Formula	Space group	Case	Method	Remark	Result	experimental value
cubic Cr4Se8Sn	No. 216	-	r²SCAN	-	C11 73.6 GPa; C12 40.2 GPa; C44 30.9 GPa	-
monoclinic NiPdSi2	No. 11	-	r²SCAN	-	temperature coefficient of resistance (TCR) at 300 K 0.38 % per K; resistivity ρ at T = 77 K 2.2 μΩ cm; 8 nm wire resistivity at 300 K along the best of three axes 23 μΩ cm; electronic mean free path λ at T = 300 K weighted by contribution to the current 9.0 nm; Drude momentum relaxation time at 300 K 12 fs; Wiedemann–Franz estimate of κ_e at T = 300 K 47 W/(m K)	-
monoclinic Cs3NaO8	No. 12	-	GGA-PBEsol	-	compression modulus 24 GPa	-
rhombohedral Cl6Li3Tl	No. 146	-	r²SCAN shifted to the HSE06 gap	-	long-wavelength refractive index 1.88; high-frequency dielectric constant 3.52; refractive index at 589 nm 1.94; long-wavelength birefringence 0.006; birefringence Δn at 589 nm 0.004; ν_d 17	-
monoclinic Al4Ga2La3	No. 12	-	r²SCAN	-	maximum ρλ over the transport axes 27.5 ×10⁻¹⁶ Ω m²	-
orthorhombic iron distannide	No. 70	-	r²SCAN	-	Fermi-level DOS including spin-orbit effects 0.43 per eV per atom	-
trigonal Cl6LiSbSn	No. 149	-	HSE	-	calculated electronic band gap 2.79 eV	-
monoclinic cobalt diarsenide	-	-	GGA-PBEsol	-	cell volume per atom 15.0 Å³/atom	volume = 15.42 Å³/atom (diffraction)
CoBiAs	P21/c	-	r²SCAN	-	electronic density of states at the Fermi level N(E_F) 0.10 per eV per atom	-
orthorhombic Cu8Se6Si	No. 31	-	r²SCAN	-	electric field gradient V_zz at Si 0.84 ×10²¹ V/m²; EFG asymmetry (Si) 0.47	-
Ca5MgAg6	Immm	-	r²SCAN	-	free-carrier plasma energy without interband screening 4.74 eV; minimum unscreened plasma energy over polarizations 4.22 eV; lowest plasmon frequency 10.14 eV; negative of the ratio of the real to the imaginary part of the permittivity at 633 nm 1.8; solar absorptance α_s (opaque) 24 %; daylight transmittance of a 10 nm film 49 %	-
orthorhombic Ca3Ni2Sn2	No. 57	-	r²SCAN	-	nearest-neighbour Ni–Sn distance 2.59 Å; nearest-neighbour Ca–Ni distance 2.88 Å; nearest-neighbour Ca–Sn distance 3.08 Å	-
Ba3La4O9	R3	electrons	HSE06 + spin-orbit coupling	-	thermopower at 600 K for a doping level of 1e+18 cm⁻³ -508 uV/K; thermopower at 600 K for a doping level of 1e+19 cm⁻³ -312 uV/K; thermopower at 600 K for a doping level of 1e+20 cm⁻³ -134 uV/K; thermopower at 600 K for a doping level of 1e+21 cm⁻³ -2 uV/K	-
ScTiNiCu	F-43m	-	r²SCAN	-	cell volume per atom 15.0 Å³/atom	-
NbCoAl	Amm2	-	r²SCAN	-	N_4d(E_F) of Nb in states/(eV·Nb atom) 0.91; N_3d(E_F) of Co in states/(eV·Co atom) 1.08; N_3p(E_F) of Al in states/(eV·Al atom) 0.19	-
rhombohedral AlAsCdSe	No. 160	-	TPSS	-	cell volume per atom 25.9 Å³/atom	-
tetragonal PbTl8	No. 139	-	r²SCAN	-	⟨V_Bader⟩(Tl) 30.1 Å³; ⟨V_Bader⟩(Pb) 31.6 Å³	-
rhombohedral AtCl2Cs	No. 166	-	r²SCAN+rVV10	-	Bader partial charge averaged over Cs sites 0.86 e; Bader partial charge averaged over At sites 0.40 e; Bader partial charge averaged over Cl sites -0.63 e	-
rutile vanadium dioxide	-	-	optB86b-vdW+U	doubtful: the run may have ended in a false, metastable or unconverged electronic or spin state	maximum local spin moment 1.177 μB	-
monoclinic Cu2O10P2U	No. 12	(100)-oriented surface, top layer half a plane of Cu, then 2 O	r²SCAN	-	E − E_VBM of occupied surface states 1.22 eV; mean of the two principal surface stresses (tension positive) -0.2 N/m	-
stannite Cu2GeTe4Zn	-	Pb_Cu center, on 1 of 8 sublattice sites	LDA	doubtful: it includes the strain energy of another functional's geometry	energy of substitution 1.36 eV	-
monoclinic Mn2NiPt8	No. 12	-	r²SCAN	-	N_3d(E_F) of Mn in states/(eV·Mn atom) 0.22; N_3d(E_F) of Ni in states/(eV·Ni atom) 1.16; N_5d(E_F) of Pt in states/(eV·Pt atom) 0.80	-
orthorhombic lanthanum(III) telluride	No. 62	-	r²SCAN+rVV10	-	effective mass of holes in the c direction 0.40 m₀; hole effective mass along the a axis 0.60 m₀; hole effective mass along [010] 1.9 m₀	-
RbCd4P2As	P4/mmm	on the lattice of RbMg4P2As	LDA	doubtful: the gap is so narrow that the bands may be crossed or inverted	calculated electronic band gap 0.14 eV	-
cubic CMgNi3	No. 221	-	BLYP	-	formation energy from the elements -0.14 eV/atom	-
orthorhombic MoO8SbTm2	No. 65	-	r²SCAN+U	-	conduction-band effective mass along a 3.8 m₀; conduction-band effective mass along b 4.7 m₀; conduction-band effective mass along c 5.9 m₀	-
monoclinic AgCsF6K	No. 5	-	r²SCAN	-	site-projected magnetic moment of Ag 0.38 μB	-
monoclinic EuO6SbSr2	No. 14	-	r²SCAN	-	compression modulus 138 GPa	-
LaN(100)/Sr2ZnN2(001) interface	-	-	r²SCAN+rVV10 with HSE06 band edges	-	E_v(film) - E_v(substrate) 0.146 eV; E_c(film) - E_c(substrate) -0.833 eV	-
orthorhombic AlCoPt	No. 63	-	r²SCAN	-	cell volume per atom 13.5 Å³/atom	-
Na5GaGe2	P21/m	-	r²SCAN + spin-orbit coupling	The undoped crystal's own electrons and holes change the coefficient by 10 μV/K or more up to 10¹⁹ per cm³ at 600 K and up to 10²⁰ at 900 K, and the second set's often at heavier doping and lower temperature too. Those values, of which some even have their sign reversed, hang on the gap, and on giving electrons and holes the same relaxation time. r2SCAN usually makes a gap too narrow. HSE06 gives these bands a gap of 0.38 eV	intrinsic carrier conc. (T = 300 K) 3.5e+15 cm^-3; intrinsic carrier conc. (T = 600 K) 7.2e+17 cm^-3; intrinsic carrier conc. (T = 900 K) 7.6e+18 cm^-3	-
Rb2HgTe	Fm-3m	-	r²SCAN+rVV10	-	E(VB) − E(VB−1) 0.24 eV	-